Crystal  Symmetry  Case  Theory  Remark  Result  experiment
BiLaF₆  Amm2, no. 38  holes  HSE06 + spin-orbit coupling  -  (PF/τ)_max (300 K) 21 ×10¹⁰ W/(m K² s); (PF/τ)_max (600 K) 35 ×10¹⁰ W/(m K² s); (PF/τ)_max (900 K) 41 ×10¹⁰ W/(m K² s)  -
Pd3Te2  Cmcm  -  r2SCAN  -  formation energy from the elements -0.3 eV per atom  -
Cs₃BaAs₂O₈  C2/m, no. 12  -  r2SCAN  -  unsigned quadrupole coupling constant (QCC) of As 22.7 MHz; highest As NQR frequency 11.4 MHz  -
CuFeO  P4/nmm, no. 129  two-dimensional crystal, 1 layer thick  MVS  not the ground state  magnetic moment per atom 1.3 μB/atom  -
Ba3CdSb2O9  P-3m1  -  r2SCAN  -  V/N 14 Å³ per atom  -
SnO₂  Pmn2₁, no. 31  -  HSE06  -  calculated Eg 2.5 eV  SnO2 (tetragonal, P42/mnm): band gap = 3.6 eV
nordenskiöldine (CaSnB₂O₆)  -  nitrogen on the oxygen site (N_O)  r²SCAN with HSE06 band edges  -  no-phonon line energy for hole trapping by the defect in charge state -1 3.18 eV; relaxation energy E_rel (hole capture, initial charge -1) 1.19 eV; average vibrational quantum for hole capture by a center of charge -1 87 meV; lower bound on the Huang–Rhys factor S for hole capture in charge state -1 13.7; classical nonradiative hole-trapping barrier (defect charge -1 before capture) 0.83 eV; emission peak energy for radiative hole capture in charge state -1 1.99 eV  -
ScLiC  F4̄3m, no. 216  -  PET-OMAD-S+D3(BJ) (machine-learned potential)  -  longitudinal wave speed cL in a polycrystal 7.940 km s⁻¹; polycrystalline shear wave velocity 4.217 km s⁻¹; Debye temperature ΘD from the average sound velocity 614.9 K  -
Ga₂Ni₉Co  P4/mmm, no. 123  -  r2SCAN  -  formation energy from the elements -0.2 eV per atom  -
Sn₃HfBi₄Ba₄K₄O₂₄  I4mm, no. 107  -  r2SCAN  -  V/N 14 Å³ per atom  -
sinoite (Si₂ON₂)  -  nickel on the silicon site (Ni_Si), Δμ at the growth limit of lowest defect ΔHf  r²SCAN with HSE06 band edges  further charges may be stable  formation energy for EF in the middle of the band gap 3.90 eV  -
Ir₃Zr₇  P6₃mc, no. 186  -  r2SCAN  -  electronic density of states N(EF) with SO coupling 0.83 per eV per atom; SOC-corrected cohesive energy 6.49 eV per atom  -
Cu₄Zn₂Ni  R3m, no. 160  lattice parameters set to NiAg₂Cu₄ values  LDA  -  average DOS within approximately ±0.2 eV of the Fermi level 0.465 states/eV per atom  -
AlPt₅Ni₂Y₂  P4/mbm, no. 127  -  r2SCAN  -  mean Y Bader volume 13.3 Å^3; mean Ni Bader volume 11.1 Å^3; mean Pt Bader volume 21.2 Å^3; mean Al Bader volume 7.8 Å^3  -
Nb₄TaTi  C2/m, no. 12  -  r2SCAN  -  σ_abs/V for a small spherical nanoparticle in water at λ = 400–700 nm 15 μm²/μm³; σ_abs/V for a small spherical nanoparticle in water at λ = 700–1350 nm 3.7 μm²/μm³  -
SnPtPr  P6̄2m, no. 189  -  r2SCAN  -  ωp 2.45 eV; vF,rms 4.33 ×10⁵ m/s; electrical resistivity times electron MFP 36.5 ×10⁻¹⁶ Ω m²; lowest plasma frequency ωp 1.97 eV; maximum plasma energy ħω_p 3.20 eV; electrical resistivity times electron mean free path (ρ·λ) for transport along the best axis 21.5 ×10⁻¹⁶ Ω m²  -
TiIrSi  Pnma  -  r2SCAN  -  ρ × λ (worst axis) 23.9 ×10⁻¹⁶ Ω m²  -
CoFe₂  P1̄, no. 2  -  r2SCAN  -  Js 2.46 T; P(EF) -28 %  CoFe2 (phase not stated): saturation magnetisation = 2.43 T (298 K, saturation induction, approximate composition)
Sr2MnSbO6  I4/m  -  r²SCAN+U  -  magnetic moment per atom 0.4 μB/atom  -
MoNbC  Fdd2, no. 43  -  r²SCAN+DMFT at 600 K with a fixed double counting  -  magnetic-ion character at the poorer band edge in DMFT, set to 0 if gapless or if a wide band determines the gap 0.00 %  -
ordered Cd₀.₂Zn₀.₈Te₀.₈Se₀.₂  Imm2, no. 44  -  GW (G₀W₀@r²SCAN)  -  calculated Eg 2.2 eV  -
Cr₂GeC MAX phase  -  -  rev-vdW-DF2  -  local spin moment on Cr 0.64 μB  -
β-Zn2P2O7  C2/m  -  r2SCAN  -  V/N 11 Å³ per atom  Zn2P2O7 (C2/c): volume = 11.02 Å³/atom (350 K, diffraction)
Al₄RuSc₂Ge₂  I4/mmm, no. 139  -  r2SCAN  -  ħω_p (intraband, unscreened) 3.58 eV; lowest of the three principal unscreened plasma energies 3.16 eV; lowest plasmon excitation energy 16.40 eV; αs (opaque sample) 50 %; daylight transmittance of a 10 nm film 28 %; hyperbolic bandwidth 0.00 eV  -